First-principles data

Tl4PbSe3 (space group P4/ncc)
functional: hybrid DFT (HSE06)
calculated energy band gap: 0.37 eV
experimental value: band gap 0.34 eV (tetragonal, single crystal, ellipsometry / UV-vis diffuse reflectance)

Li<sub>2</sub>MgSnCl<sub>6</sub> (space group R3)
functional: hybrid DFT (HSE06)
calculated energy band gap: 4.47 eV